| formula | space group | functional | result | lab value |
|---|---|---|---|---|
| ZnS | P3m1 | r2SCAN | highest phonon frequency 343 cm-1; highest longitudinal phonon frequency at gamma 343 cm-1; mean phonon frequency 214 cm-1; Debye temperature of the mean phonon frequency 411 K; widest phonon gap 62 cm-1; zero point energy 39.8 meV/atom | ZnS (F-43m): Debye temperature = 339 K (calorimetric, low-temperature heat capacity); ZnS (phase not stated): zone-centre LO phonon = 347 cm⁻¹ |
| cadmium zinc selenide CdZn4Se5 | #160 | r2SCAN | highest phonon frequency 245 cm-1; highest longitudinal phonon frequency at gamma 245 cm-1; mean phonon frequency 146 cm-1; Debye temperature of the mean phonon frequency 281 K; widest phonon gap 0 cm-1; zero point energy 27.2 meV/atom | - |
| strontium rhodium tantalum oxide Sr4RhTaO8 | #65 | r2SCAN | highest phonon frequency 887 cm-1; mean phonon frequency 300 cm-1; Debye temperature of the mean phonon frequency 575 K; widest phonon gap 40 cm-1; zero point energy 55.8 meV/atom; isochoric specific heat at 298 K 0.375 J/(g K) | - |
| Ag2BeSiSe4 | #82 | r2SCAN | highest phonon frequency 492 cm-1; highest longitudinal phonon frequency at gamma 489 cm-1; mean phonon frequency 194 cm-1; Debye temperature of the mean phonon frequency 372 K; widest phonon gap 153 cm-1; zero point energy 36.1 meV/atom | - |
| Na2CaP4O12 | #125 | r2SCAN | highest phonon frequency 1357 cm-1; highest longitudinal phonon frequency at gamma 1354 cm-1; mean phonon frequency 499 cm-1; Debye temperature of the mean phonon frequency 958 K; widest phonon gap 76 cm-1; zero point energy 92.8 meV/atom | - |
| NaSr3RuO6 | R-3c | r2SCAN | highest phonon frequency 652 cm-1; mean phonon frequency 295 cm-1; Debye temperature of the mean phonon frequency 565 K; widest phonon gap 24 cm-1; zero point energy 54.8 meV/atom; isochoric specific heat at 298 K 0.470 J/(g K) | - |
| barium tellurate (BaTeO4) | #14 | r2SCAN | highest phonon frequency 780 cm-1; highest longitudinal phonon frequency at gamma 780 cm-1; mean phonon frequency 349 cm-1; Debye temperature of the mean phonon frequency 669 K; widest phonon gap 60 cm-1; zero point energy 64.9 meV/atom | - |
| K3B6O10Br | #160 | r2SCAN | highest phonon frequency 1461 cm-1; highest longitudinal phonon frequency at gamma 1436 cm-1; mean phonon frequency 581 cm-1; Debye temperature of the mean phonon frequency 1114 K; widest phonon gap 118 cm-1; zero point energy 108.0 meV/atom | - |
| beta-NaFeO2-type magnesium tin nitride | - | r2SCAN | highest phonon frequency 720 cm-1; highest longitudinal phonon frequency at gamma 720 cm-1; mean phonon frequency 392 cm-1; Debye temperature of the mean phonon frequency 752 K; widest phonon gap 87 cm-1; zero point energy 72.9 meV/atom | - |
| PtGeS3 | #12 | r²SCAN+rVV10 | highest phonon frequency 438 cm-1; highest longitudinal phonon frequency at gamma 434 cm-1; mean phonon frequency 240 cm-1; Debye temperature of the mean phonon frequency 460 K; widest phonon gap 79 cm-1; zero point energy 44.6 meV/atom | - |
| silver cadmium indium sulfide AgCd2InS4 | #8 | r²SCAN+rVV10 | highest phonon frequency 347 cm-1; highest longitudinal phonon frequency at gamma 343 cm-1; mean phonon frequency 173 cm-1; Debye temperature of the mean phonon frequency 331 K; widest phonon gap 66 cm-1; zero point energy 32.1 meV/atom | - |
| hafnium niobium carbide HfNb2C3 | #164 | r2SCAN | highest phonon frequency 696 cm-1; mean phonon frequency 377 cm-1; Debye temperature of the mean phonon frequency 723 K; widest phonon gap 234 cm-1; zero point energy 70.1 meV/atom; isochoric specific heat at 298 K 0.277 J/(g K) | - |
| chalcopyrite MgSnAs2 | I-42d | r²SCAN+rVV10 | highest phonon frequency 309 cm-1; highest longitudinal phonon frequency at gamma 309 cm-1; mean phonon frequency 175 cm-1; Debye temperature of the mean phonon frequency 336 K; widest phonon gap 40 cm-1; zero point energy 32.5 meV/atom | - |
| LiBC2O4F2·2H2O | #14 | r²SCAN+rVV10 | highest phonon frequency 3787 cm-1; highest longitudinal phonon frequency at gamma 3787 cm-1; mean phonon frequency 852 cm-1; Debye temperature of the mean phonon frequency 1634 K; widest phonon gap 1683 cm-1; zero point energy 158.4 meV/atom | - |
| MnSc2ZrS6 | R3 | r2SCAN | highest phonon frequency 387 cm-1; highest longitudinal phonon frequency at gamma 377 cm-1; mean phonon frequency 207 cm-1; Debye temperature of the mean phonon frequency 398 K; widest phonon gap 0 cm-1; zero point energy 38.5 meV/atom | - |
| LiSrC3O3N3 | #15 | r2SCAN | highest phonon frequency 1604 cm-1; highest longitudinal phonon frequency at gamma 1604 cm-1; mean phonon frequency 653 cm-1; Debye temperature of the mean phonon frequency 1252 K; widest phonon gap 158 cm-1; zero point energy 121.4 meV/atom | - |